ScVCl6 in C2/c
functional: r²SCAN+U+rVV10
Curie Weiss temperature: -0.52 K

Co4ZnO8 in C2/m, No. 12, at 300 K
functional: r²SCAN+U
lattice thermal conductivity within one 100 nm grain (a): 11 W/(m K)
lattice thermal conductivity within one 100 nm grain (b): 12 W/(m K)
lattice thermal conductivity within one 100 nm grain (c): 4.6 W/(m K)

Ta4NbC5 in P63/mmc
functional: DFT (r2SCAN)
shear modulus: 207 GPa
Young's modulus: 514 GPa

CrCaP2O7 in P-1, No. 2
functional: hybrid DFT (HSE06)
sizes of the largest moments within atomic spheres (Cr): 3.13 μB

Rb2SeCl4IBr in I4mm, No. 107
functional: DFT (PBEsol)
remark: doubtful
hole mass (harmonic mean over directions): 1.115 m_e

Al8ZnIr2 in C2/m, No. 12
functional: DFT (r2SCAN)
shear modulus: 72.7 GPa
Young's modulus: 185 GPa
Poisson ratio: 0.27
density: 6.55 g/cm³
hydrostatic bulk modulus: 133 GPa
universal anisotropy index: 0.23

TeSe2 in P1, No. 1
functional: r²SCAN+rVV10
elastic constant (C45): -1.3 GPa
elastic constant (C46): 1.4 GPa
elastic constant (C56): -9.1 GPa

BiCrTe2 in R-3m, No. 166, at 3 GPa
functional: hybrid DFT (HSE06)
density of states within about 0.4 eV of the Fermi level: 0.232 states/eV per atom
largest spin moment on one atom: 3.123 μB

InKRb2Br4 in P2/m, No. 10
functional: r²SCAN+rVV10
electrons per atom (filled shells, In 5p): 0.8
electrons per atom (filled shells, Br 4p): 5.7
band centre from the valence band top (filled shells, Br 4p): -1.94 eV

Zn5Pd5Sr2 in Pmmm, No. 47
functional: DFT (r2SCAN)
mean Bader charge (Sr): 1.39 e
mean Bader charge (Pd): -0.67 e
mean Bader charge (Zn): 0.11 e

C (carbon) in Fd-3m, No. 227
functional: MS2
volume: 5.6 Å³/atom
experimental value: volume = 5.67 Å³/atom (323 K, diffraction)

C9H16B9CoP2 in P-1, No. 2
functional: r²SCAN+rVV10
energy above hull: 188 meV/atom
cohesive energy: 4.81 eV/atom
density: 1.59 g/cm³

Rb2CuHgCl6 in I4/mmm
functional: r²SCAN+rVV10 shifted to the HSE06 gap
calculated onset above band gap: 0.05 eV
onset of direct absorption at 10 per μm: 2.28 eV
direct absorption at 589 nm: 0.00 per μm
efficiency of an ideal solar cell 0.5 μm thick by direct absorption: 18.1 %

GaCu2CaGe in Imm2, No. 44
functional: DFT (r2SCAN)
resistivity times mean free path along worst axis: 14.8 ×10⁻¹⁶ Ω m²

interface of In0.9375Al0.0625As with InAs0.8125P0.1875 on InAs0.8125P0.1875(110)
functional: HSE06 with spin–orbit coupling
electron barrier from the first layer into the second: -0.003 eV
hole barrier from the first layer into the second: 0.047 eV
calculated first layer's gap: 0.440 eV
calculated second layer's gap: 0.484 eV

IrCoMg2Ge2 in Ibam, No. 72
functional: DFT (r2SCAN)
net magnetic moment: 0.00 μB/atom

AuGeP in C2, No. 5, conduction-band electrons
functional: r²SCAN with spin–orbit coupling
remark: The undoped crystal's own electrons and holes change the coefficient by 10 μV/K or more up to 10¹⁸ per cm³ at 600 K and up to 10¹⁹ at 900 K, and the second set's often at heavier doping and lower temperature too. Those values, of which some even have their sign reversed, hang on the gap, and on giving electrons and holes the same relaxation time. r2SCAN usually makes a gap too narrow. HSE06 gives these bands a gap of 0.57 eV
Seebeck coefficient at 300 K (doping 1e+18 per cm³): -364 μV/K
Seebeck coefficient at 300 K (doping 1e+19 per cm³): -189 μV/K
Seebeck coefficient at 300 K (doping 1e+20 per cm³): -86 μV/K
Seebeck coefficient at 300 K (doping 1e+21 per cm³): -55 μV/K

CdGeAs2(100) (I-42d) on an AlAs(100) (F-43m) substrate, fit 2
functional: r²SCAN+rVV10
work of separation: 2.06 J/m²
shortest distance across: 2.40 Å
interface dipole: -0.60 eV

Sn3InRh4Sr2 in P-4m2, No. 115
functional: DFT (r2SCAN)
colour CIELAB (L*): 79
colour CIELAB (a*): 1
colour CIELAB (b*): 4
colour CIELAB (C*): 4

Al4CdSb4S in R3m, No. 160, In-for-Cd substitution, in the growth that favours it most
functional: r²SCAN+rVV10 with HSE06 band edges
formation energy with Fermi level at valence band top (charge +1): 0.26 eV
formation energy with Fermi level at valence band top (charge -1): 2.06 eV

interface of AlAs0.0625Sb0.9375 with In0.3125Al0.6875As0.4375Sb0.5625 on GaSb(001)
functional: HSE06 with spin–orbit coupling
electron barrier from the first layer into the second: -0.273 eV
hole barrier from the first layer into the second: 0.048 eV
calculated first layer's gap: 1.502 eV
calculated second layer's gap: 1.277 eV

B1 lead telluride, Tm-for-Pb substitution, in the growth that favours it most
functional: r²SCAN+rVV10 with HSE06 band edges
formation energy with Fermi level in mid gap: -0.18 eV

NaSbV4O12 in P-1, No. 2
functional: hybrid DFT (HSE06)
calculated smallest direct gap: 2.448 eV

SnSr4S5 in I4, No. 79
functional: DFT (r2SCAN)
remark: signs depend on the cell's orientation
second-harmonic coefficient (d33): 11.7 pm/V
second-harmonic coefficient (d31): 3.80 pm/V